Simulation summary

With GGA-PBEsol, we obtain for AgTaO3 (space group C2/m) a static εr of 14. Experimentally, AgTaO3 (R3c) has a static permittivity of 150 (powder, dielectric measurement at 1 MHz).
With HSE06 hybrid DFT, we obtain for Ba2Cu2SbO6 (space group C2/m) a theoretical bandgap of 0.0 eV.
Calculations on C9H7CrNO3 (space group P-1) with r²SCAN+rVV10 yield an energy above the ground-state hull of 322 meV atom⁻¹, a cohesive energy of 5.19 eV/atom and a crystal density of 1.78 g/cm^3.
With BEEF-vdW, we obtain for the neutral O interstitial in Hf3V2Se9Te (space group P3m1) (45-atom cell) (remark: doubtful) a near-Fermi-level density of states (DOS, window half-width ≈ 0.4 eV) of 0.431 states/eV per atom, a degree of spin polarisation around EF of 47.86 %, a total spin magnetic moment of the cell of 4.817 μ_B and a highest spin moment of any atom of 1.567 μ_B.